{"formula": "kurgantaite SrCaB5O9Cl·H2O", "xc": "r²SCAN + spin-orbit coupling", "valence spin splitting [meV]": 0.00, "conduction spin splitting [meV]": 0.00}
{"formula": "RhTi2S4", "sg": "C2/m, monoclinic", "xc": "r²SCAN", "shear modulus [GPa]": 60.5, "Young's modulus [GPa]": 153, "Poisson ratio": 0.27, "density [g/cm³]": 4.69, "hydrostatic bulk modulus [GPa]": 108, "universal anisotropy index": 0.20}
{"formula": "KCuS", "sg": "P-6m2, hexagonal", "xc": "PET-OMat-S (machine-learned potential)", "formation energy [eV/atom]": -0.7}
{"formula": "Ba3SnO", "sg": "Imma, orthorhombic", "case": "n-type carriers", "xc": "HSE06 + spin-orbit coupling", "Seebeck coefficient at 900 K (doping 1e+18 per cm³) [μV/K]": 23, "Seebeck coefficient at 900 K (doping 1e+19 per cm³) [μV/K]": 6, "Seebeck coefficient at 900 K (doping 1e+20 per cm³) [μV/K]": -99, "Seebeck coefficient at 900 K (doping 1e+21 per cm³) [μV/K]": -94}
{"formula": "SrZnPdGe2", "sg": "I-4m2, tetragonal", "case": "on the lattice of SrMgPdGe2", "xc": "GGA-PBEsol", "resistivity from phonons at 300 K (in the basal plane) [μΩ cm]": 26.62, "resistivity from phonons at 300 K (along c) [μΩ cm]": 23.61, "electron-phonon coupling constant λ": 0.455, "electrons' mean free path at 300 K [nm]": 6.537}
{"formula": "Ba6Ni2S3O5", "sg": "C2, monoclinic", "xc": "GGA-PBEsol", "largest spin moment on one atom [μB]": 1.259}
{"formula": "SrCoNiAs2", "sg": "I-4m2, tetragonal", "xc": "r²SCAN", "mean Bader charge (Sr) [e]": 1.42, "mean Bader charge (Co) [e]": 0.17, "mean Bader charge (Ni) [e]": 0.00, "mean Bader charge (As) [e]": -0.80}
{"formula": "CaPd(CO3)2", "sg": "R-3", "xc": "r²SCAN", "largest spin moment within a sphere [μB]": 1.36}
{"formula": "Pd4Au3", "sg": "Immm, orthorhombic", "xc": "optB88-vdW", "density of states within about 0.2 eV of the Fermi level [states/eV per atom]": 1.143}
{"formula": "Cu3In3O8", "sg": "C2/m, monoclinic", "xc": "r²SCAN", "largest atomic moment [μB]": 0.95, "magnetisation [T]": 0.00, "size of the spin polarisation at Fermi level [%]": 0.00, "lead of parallel spins over the best other order [meV per magnetic atom]": -4}
{"formula": "LaPtSn", "sg": "F-43m, cubic", "xc": "HSE", "volume [Å³/atom]": 27, "observed": "LaPtSn (Pnma): volume 23.63 Å³/atom (diffraction)"}
{"formula": "Ca5MgGa4", "sg": "P4/mmm", "xc": "r²SCAN", "states at the Fermi level [per eV per atom]": 0.48}
{"formula": "Si2ON2", "sg": "Cmc21", "case": "Zr on Si's site, in the growth that favours it most", "xc": "r²SCAN with HSE06 band edges", "formation energy with Fermi level at valence band top (charge +1) [eV]": 1.98, "formation energy with Fermi level at valence band top (charge 0) [eV]": 2.50, "formation energy with Fermi level at valence band top (charge -1) [eV]": 8.10, "formation energy with Fermi level at valence band top (charge -2) [eV]": 13.41, "formation energy with Fermi level at valence band top (charge -3) [eV]": 20.15, "formation energy with Fermi level at valence band top (charge -4) [eV]": 27.49}
{"formula": "CaZn2Si2O7·H2O", "sg": "Aea2", "xc": "r²SCAN", "remark": "signs depend on the cell's orientation", "Pockels coefficient (r13) [pm/V]": -0.70, "Pockels coefficient (r42) [pm/V]": 0.37, "Pockels coefficient (r33) [pm/V]": -0.15, "Pockels coefficient (r23) [pm/V]": -0.06, "Pockels coefficient (r51) [pm/V]": 0.05}
{"formula": "C14H14N2O2S2", "sg": "P-1, triclinic", "xc": "r²SCAN+rVV10", "energy above hull [meV/atom]": 210, "cohesive energy [eV/atom]": 4.89, "density [g/cm³]": 1.45}
{"formula": "zircon-type ScAsO4", "xc": "HSE", "theoretical band gap [eV]": 6.1}
{"formula": "CdS", "sg": "P63mc, hexagonal", "case": "cadmium self-interstitial (Cd_i), in the growth that favours it most", "xc": "r²SCAN+rVV10 with HSE06 band edges", "remark": "further charges may be stable", "formation energy with Fermi level in mid gap [eV]": 0.80}
{"formula": "Nb4AlSb2", "sg": "I4/mcm, tetragonal", "xc": "r²SCAN", "electrons per atom (filled shells, Nb 4d)": 4.4, "band centre from the Fermi level (filled shells, Nb 4d) [eV]": -2.17, "electrons per atom (filled shells, Al 3p)": 2.1, "band centre from the Fermi level (filled shells, Al 3p) [eV]": -3.26, "electrons per atom (filled shells, Sb 5s)": 1.5, "band centre from the Fermi level (filled shells, Sb 5s) [eV]": -10.06}
{"formula": "BaGeOF4", "sg": "Pbcm, orthorhombic", "case": "n-type carriers", "xc": "HSE06 + spin-orbit coupling", "Seebeck coefficient at 600 K (doping 1e+18 per cm³) [μV/K]": -507, "Seebeck coefficient at 600 K (doping 1e+19 per cm³) [μV/K]": -311, "Seebeck coefficient at 600 K (doping 1e+20 per cm³) [μV/K]": -135}
{"formula": "Sr2AuAs2", "sg": "C2/m, monoclinic", "xc": "r²SCAN+rVV10", "absorption of a small sphere in water (400 to 700 nm) [μm²/μm³]": 11, "absorption of a small sphere in water (700 to 1350 nm) [μm²/μm³]": 2.5}
{"formula": "NiAgZn2", "sg": "R-3m", "xc": "r²SCAN", "states at the Fermi level per eV per atom of its element (Ni 3d)": 0.81, "states at the Fermi level per eV per atom of its element (Ag 4d)": 0.034, "states at the Fermi level per eV per atom of its element (Zn 3d)": 0.007}
{"formula": "MgBiO3", "sg": "R-3", "case": "+1% biaxial strain in the (10-10) plane", "xc": "HISS", "theoretical smallest direct gap [eV]": 3.057, "energy relative to the unstrained cell [meV/atom]": 2.310, "mean in-plane stress, positive in tension [GPa]": 2.787}
{"formula": "PdAg4Sn", "sg": "C2/m, monoclinic", "xc": "r²SCAN", "nearest neighbours (Ag–Ag) [Å]": 2.75, "nearest neighbours (Pd–Sn) [Å]": 2.80}
{"formula": "Bi4Te5Se", "sg": "C2/m, monoclinic", "xc": "r²SCAN+rVV10", "elastic constant (C46) [GPa]": -7.8}
{"formula": "HfNbCN(11-20) surface", "sg": "P3m1, trigonal", "case": "4.7 Å film", "xc": "GGA-PBEsol", "density of states within about 0.2 eV of the Fermi level [states/eV per atom]": 0.696}
{"formula": "Au7Sb", "sg": "C2/m, monoclinic", "xc": "r²SCAN", "mean Bader charge (Au) [e]": -0.09, "mean Bader charge (Sb) [e]": 0.64}
{"formula": "InAlS2", "sg": "C2/m, monoclinic", "xc": "DFT-LDA", "density of states within about 0.2 eV of the Fermi level [states/eV per atom]": 0.072}
{"formula": "CaMg14Ga", "sg": "Amm2, orthorhombic", "xc": "r²SCAN", "shear modulus [GPa]": 15.5, "Young's modulus [GPa]": 41.1, "Poisson ratio": 0.32, "density [g/cm³]": 2.03, "hydrostatic bulk modulus [GPa]": 38.3, "universal anisotropy index": 0.95}
{"formula": "CaAg6F8", "sg": "R-3", "case": "electrons", "xc": "HSE06 + spin-orbit coupling", "Seebeck coefficient at 600 K (doping 1e+18 per cm³) [μV/K]": -507, "Seebeck coefficient at 600 K (doping 1e+19 per cm³) [μV/K]": -311, "Seebeck coefficient at 600 K (doping 1e+20 per cm³) [μV/K]": -134}
{"formula": "C8H7N3OS", "sg": "P21/c", "xc": "r²SCAN+rVV10", "mean Bader charge (C) [e]": 0.52, "mean Bader charge (H) [e]": 0.09, "mean Bader charge (O) [e]": -1.22, "mean Bader charge (N) [e]": -1.28, "mean Bader charge (S) [e]": 0.30}
{"formula": "Ca2SnRuO6", "sg": "P21/c, monoclinic", "xc": "r²SCAN", "Curie Weiss temperature [K]": -31}
{"formula": "NaLiCu2Br4", "sg": "I222", "xc": "r²SCAN", "remark": "doubtful: it relaxed to a cell whose proportions differ from the given one's by over 8%", "formation energy [eV/atom]": -1.1}